Experiments find that HgTe (sphalerite, F-43m, Z = 4) has a cell volume of 267.1 Å³.
Experiments find that ZrRe2 (C14, P63/mmc, Z = 4) has a cell volume of 209 Å³.
Experiments find that BiF3 (cubic, Fm-3m, Z = 4) has a cell volume of 201.2 Å³.
Experiments find that Ti5Ge3 (P63/mcm, Z = 2, diffraction) has a cell volume of 256.9 Å³.
Experiment gives TiRh (tetragonally distorted CsCl type, P4/mmm, Z = 1) a cell volume of 29.24 Å³.
Experiment gives K3NpO2F5 (I41/a, 88 atoms per cell, diffraction) a cell volume of 1506 Å³.
Experiments find that Cs5CeNi2N12O24 (Pn-3, Z = 2, diffraction) has a cell volume of 1270 Å³.
Experiments find that Ti4P3 (cubic, I-43d, 28 atoms per cell) has a cell volume of 410.1 Å³.
Experiments find that NaGaO2 (Pna21, 16 atoms per cell, diffraction) has a cell volume of 209.9 Å³.
Experiment gives Tl2CdGeSe4 (I-42m, 16 atoms per cell, powder X-ray diffraction) a cell volume of 431.9 Å³.
Experiment gives Sr2LaSbO6 (cubic, Fm-3m, 40 atoms per cell) a cell volume of 577 Å³.
Experiments find that YbHg3 (Ni3Sn type, P63/mmc, Z = 2) has a cell volume of 189.2 Å³.